Q: What does r2SCAN+rVV10 give for orthorhombic BaHgSe2 [Pmc21]?
A: The volume is 31.0 Å³/atom.
In experiments on it, the volume is 30.76 Å³/atom (153 K, diffraction).

Task: estimate the PET-OMAD-S (machine-learned potential) result for cubic TiRu3 [Pm-3m].
Answer: volume 13.8 Å³/atom

Task: estimate the r2SCAN+rVV10 result for monoclinic MgSb2Se4 [C2/m].
Answer: volume 28.4 Å³/atom

Task: estimate the r2SCAN+D4 result for KAgF6 [R-3m] (at 6 GPa).
Answer: volume 12.6 Å³/atom

Q: What does r2SCAN+rVV10 give for monoclinic LuSbI6 [C2]?
A: The volume is 41.3 Å³/atom.

Q: What does r2SCAN-L give for rhombohedral CsRbSn2O3 [R-3m] (pressure: 6 GPa)?
A: The volume is 21.3 Å³/atom.

Q: What does r2SCAN meta-GGA give for tetragonal Sc2Pt9In [P4/mmm]?
A: The volume is 15.9 Å³/atom.

Q: What does r2SCAN+rVV10 give for Ag2Te3 [Fdd2]?
A: The volume is 26.4 Å³/atom.

Q: What does PBEsol+D3(BJ) give for Te [Pm-3m] (at 3 GPa)?
A: The volume is 28.8 Å³/atom.
In the lab, Te (P3121) at ambient pressure shows a volume of 33.99 Å³/atom (diffraction).

Q: What does r2SCAN+rVV10 give for monoclinic EuBrCl2 [Pm]?
A: The volume is 26.3 Å³/atom.

Q: What does MACE-MPA-0 (machine-learned potential) give for rhombohedral Co2RuAl4 [R3m]?
A: The volume is 13.6 Å³/atom.

Task: estimate the MS0 result for chalcopyrite AgGaTe2 (pressure: 1 GPa).
Answer: volume 29.4 Å³/atom
Experimentally, AgGaTe2 (I-42d) at ambient pressure has a volume of 29.51 Å³/atom (diffraction).

Q: What does GGA-PBEsol give for antifluorite Mg2Si (+1% (001) biaxial strain)?
A: The volume is 21.4 Å³/atom.
In experiments on unstrained Mg2Si (Fm-3m), the volume is 21.34 Å³/atom (diffraction).

Task: estimate the r2SCAN meta-GGA result for orthorhombic FeHf5Te3 [Pnma].
Answer: volume 24.6 Å³/atom

Task: estimate the r2SCAN meta-GGA result for monoclinic Mg3Be8Al6Ge2N16 [C2/m].
Answer: volume 9.1 Å³/atom

Q: What does rVV10 give for tetragonal Ca2CrO3Br [P4/nmm] (remark: not the ground state)?
A: The volume is 15.6 Å³/atom.

Task: estimate the SG4 result for Hf2ZrRh [P4/mmm] (+0.8% uniaxial strain along [110]).
Answer: volume 19.3 Å³/atom

Q: What does r2SCAN+U give for rhombohedral K3Na3NiF8 [R-3m]?
A: The volume is 15.4 Å³/atom.

Q: What does PET-OMAD-S (machine-learned potential) give for tetragonal La4Ru4SiGe3 [I4mm]?
A: The volume is 21.4 Å³/atom.

Task: estimate the r2SCAN+rVV10 result for orthorhombic NaOs2O2Br6 [Immm].
Answer: volume 22.8 Å³/atom

Q: What does r2SCAN+SOC give for LiCuInAlTe4 [I-4]?
A: The volume is 30.1 Å³/atom.

Task: estimate the DFT-LDA result for orthorhombic PbZnS2 [Pmn21] (remark: doubtful: it relaxed to a cell whose proportions differ from the given one's by over 8%).
Answer: volume 22.7 Å³/atom

Task: estimate the r2SCAN+rVV10 result for triclinic (C6H4S4)(C6O2I4) [P-1].
Answer: volume 16.7 Å³/atom
Experiment gives it a volume of 17.76 Å³/atom (300 K, diffraction).

Q: What does r2SCAN+rVV10 give for rhombohedral Rb2K2HgAs2 [R-3m]?
A: The volume is 39.3 Å³/atom.